RbAu3Ga4S8 in Pbam / r²SCANh / formation energy per atom -0.70 eV per atom
W2Li2O7 in P-1, triclinic / DFT (r2SCAN) / lattice vibrational free energy at 50 K 75 meV/atom / lattice vibrational free energy at 100 K 74 meV/atom / lattice vibrational free energy at 200 K 65 meV/atom / lattice vibrational free energy at 298 K 50 meV/atom / lattice vibrational free energy at 600 K -32 meV/atom / lattice vibrational free energy at 1000 K -195 meV/atom
ordered Mg0.4Hg0.2Zn0.4Se in I-4m2, tetragonal / r²SCAN+rVV10 / lattice vibrational free energy at 50 K 28 meV/atom / lattice vibrational free energy at 100 K 23 meV/atom / lattice vibrational free energy at 200 K 0.0 meV/atom / lattice vibrational free energy at 298 K -34 meV/atom / lattice vibrational free energy at 600 K -180 meV/atom / lattice vibrational free energy at 1000 K -433 meV/atom
K6OTe2 in P-3m1, trigonal / r²SCAN+rVV10 / average Bader charge of K 0.76 e / average Bader charge of O -1.51 e / average Bader charge of Te -1.52 e
MnMgGe in P4/nmm, tetragonal / DFT (r2SCAN) / total magnetic moment per atom 0.00 Bohr magnetons per atom
AuPdGd2Se5 in P21/m, monoclinic / r²SCAN+rVV10 / average volume per atom 21.7 Å³ per atom
PdCuK2F6 in I4/mmm, tetragonal / r²SCAN+U / F 2p orbital occupancy per atom 5.7 / F 2p-band center vs. VBM (occupied states) -3.97 eV
Li3TbSc2Se6 in C2/m / DFT (r2SCAN) / average volume per atom 21.6 Å³ per atom
chalcopyrite MgGeP2, O dopant on a P site (OP) / hybrid DFT (HSE06) / charge-state transition level (+/0) referenced to the VBM 0.51 eV / charge-state transition level (+/0) under the CBM 1.60 eV / charge-state transition level (0/-) referenced to the VBM 1.25 eV / charge-state transition level (0/-) under the CBM 0.86 eV
hexagonal C(0001)/hexagonal Si3N4(10-10) stack / r²SCAN+rVV10 (remark: this method failed a lab check: work of separation) / interface separation energy 0.439 J m⁻²
ordered Mg0.4Cd0.6Se in I-4m2, tetragonal, (101) face / r²SCAN+rVV10 / surface energy σ 0.61 J m⁻²
monoclinic MnBiO3 in C2/c, monoclinic / revPBE (remark: without LO-TO splitting) / highest optical phonon frequency at Γ 498 cm⁻¹ [lab value: highest zone-centre phonon = 628 cm⁻¹ (monoclinic distorted perovskite, single crystal, 10 K, infrared reflectivity)]